{"formula": "Zn3Ir2", "sg": "R-3m, no. 166", "xc": "DFT (r2SCAN)", "density [g/cm³]": 13.83, "cohesive energy [eV/atom]": 3.89, "states at Fermi level [per eV per atom]": 0.42}
{"formula": "sudburyite (PdSb)", "sg": "P63/mmc", "xc": "PET-OMAD-S (machine-learned potential)", "bulk modulus [GPa]": 112}
{"formula": "gamma-Mg2SiO4", "case": "uniaxial strain ε = +0.8% along [001]", "xc": "HSE06@PBE", "calculated smallest direct gap [eV]": 6.893, "observed": "unstrained Mg2SiO4 (forsterite, Pnma): band gap = 7.8 eV"}
{"formula": "CdBeSSe", "sg": "P3m1, no. 156", "case": "under biaxial strain of -2.25% in the (0001) plane", "xc": "optB86b-vdW", "volume [Å³ per atom]": 20}
{"formula": "Pd2Be", "sg": "I4/mmm, no. 139", "xc": "DFT (PBEsol)", "elastic Debye temperature [K]": 398.8}
{"formula": "2H-SiC", "sg": "P63mc", "case": "+3% biaxial strain in the (10-10) plane", "xc": "PET-OMAD-S (machine-learned potential)", "volume [Å³ per atom]": 11, "observed": "unstrained SiC (P63mc): volume = 10.34 Å³/atom (diffraction)"}
{"formula": "ZrRb4Se4", "sg": "P-43m, no. 215", "case": "under biaxial strain of +2% in the (110) plane", "xc": "DFT (PBEsol)", "remark": "doubtful", "hole mass (harmonic mean over directions) [m_e]": 3.685}
{"formula": "NaCo3H6", "sg": "C2/m", "xc": "DFT (r2SCAN)", "formation energy [eV per atom]": -0.1}
{"formula": "Li2CuCl3", "sg": "P-3m1", "case": "on the lattice of Li2CuBr3", "xc": "SCAN", "calculated band gap [eV]": 2.2}
{"formula": "half-Heusler SnIrTi", "xc": "DFT (r2SCAN)", "density [g/cm³]": 10.14, "cohesive energy [eV/atom]": 5.69, "states at Fermi level [per eV per atom]": 0.86}
{"formula": "MgZn2-type Os2Ce", "xc": "DFT (r2SCAN)", "density [g/cm³]": 15.81, "energy above competing phases [meV/atom]": -109, "cohesive energy [eV/atom]": 6.98, "states at Fermi level [per eV per atom]": 1.04}
{"formula": "Hg6PF9Te4", "sg": "R3, no. 146", "xc": "DFT (r2SCAN)", "density [g/cm³]": 5.38, "energy above competing phases [meV/atom]": 4, "cohesive energy [eV/atom]": 2.64}